{"formula": "InGa5Sb6", "sg": "#146", "case": "-1% equibiaxial strain in (0001)", "xc": "r2SCAN0", "calculated smallest direct gap [eV]": 1.429}
{"formula": "Ag3CuCl4", "sg": "#121", "case": "+1.2% equibiaxial strain in (100)", "xc": "r2SCAN", "calculated smallest direct gap [eV]": 0.748}
{"formula": "Cs3RbAu2P2", "sg": "#6", "xc": "HSE06", "calculated smallest direct gap [eV]": 1.428}
{"formula": "C2HCl5", "sg": "#62", "case": "at p = 1.5 GPa", "xc": "HSE06+D3", "calculated smallest direct gap [eV]": 6.215}
{"formula": "ZrTi2Pt3Si3", "sg": "P3m1", "xc": "PBEsol0", "calculated smallest direct gap [eV]": 2.888}
{"formula": "Cs2AuInH6", "sg": "#8", "xc": "r2SCAN", "calculated smallest direct gap [eV]": 4.299}
{"formula": "Sr2HfSnO6", "sg": "#225", "case": "at p = 10 GPa", "xc": "HSE06", "calculated smallest direct gap [eV]": 6.351}
{"formula": "YAuO2", "sg": "R-3m", "xc": "HISS", "calculated smallest direct gap [eV]": 3.948, "hole mass (harmonic mean over directions) [m_e]": 0.557}
{"formula": "In3P2As", "sg": "#119", "xc": "HSE06", "calculated smallest direct gap [eV]": 1.018}
{"formula": "K2CdSnS4", "sg": "I-42m", "case": "at 6 GPa", "xc": "DSH", "calculated smallest direct gap [eV]": 4.089}
{"formula": "In2Al3As4Sb", "sg": "#119", "xc": "B1WC", "calculated smallest direct gap [eV]": 1.423}
{"formula": "BClBrI", "sg": "#11", "case": "+1% (010) biaxial strain, out-of-plane dimension fixed", "xc": "HSE06+D3", "calculated smallest direct gap [eV]": 4.730}
{"formula": "monoclinic LaNbO4", "experiment": "band gap = 4.35 eV (monoclinic fergusonite, powder, UV-vis diffuse reflectance)", "xc": "PBEsol", "calculated smallest direct gap [eV]": 3.810}
{"formula": "InGaAlN3", "sg": "#156", "case": "-3% equibiaxial strain in (11-20)", "xc": "HSE06", "calculated smallest direct gap [eV]": 2.072}
{"formula": "CaGaAlSe2TeS", "sg": "#1", "xc": "HSE06", "calculated smallest direct gap [eV]": 2.977}
{"formula": "YGa4ScN6", "sg": "P3m1", "xc": "HSE06", "calculated smallest direct gap [eV]": 3.053, "hole mass (harmonic mean over directions) [m_e]": 0.656}
{"formula": "PbO2", "sg": "#12", "case": "at p = 6 GPa", "xc": "HSE06", "calculated smallest direct gap [eV]": 0.531}
{"formula": "AgGaSe2", "sg": "#115", "experiment": "AgGaSe2 (I-42d): band gap = 1.83 eV", "xc": "GW (G₀W₀@r2SCAN)", "calculated smallest direct gap [eV]": 0.851}
{"formula": "LiO", "sg": "#187", "experiment": "LiO (P63/mmc): optical gap = 3.0 eV (powder, 295 K, UV/Vis diffuse reflectance)", "xc": "PBE0", "calculated smallest direct gap [eV]": 5.231}
{"formula": "B2NP", "sg": "#26", "xc": "r2SCAN0", "calculated smallest direct gap [eV]": 2.748}
{"formula": "AgBGeO4", "sg": "I-4", "xc": "HSE06", "calculated smallest direct gap [eV]": 4.152}
{"formula": "ZnSe", "case": "[110]–[001] shear strain: +1.8%", "experiment": "unstrained ZnSe (F-43m): band gap = 2.82 eV", "xc": "HSE06", "calculated smallest direct gap [eV]": 2.378}
{"formula": "Rb6Au4BrCl", "sg": "I4/mmm", "xc": "DD-RSH-CAM", "calculated smallest direct gap [eV]": 2.019}
{"formula": "Cd2Be2SSe3", "sg": "#156", "xc": "HSE06", "calculated smallest direct gap [eV]": 2.099}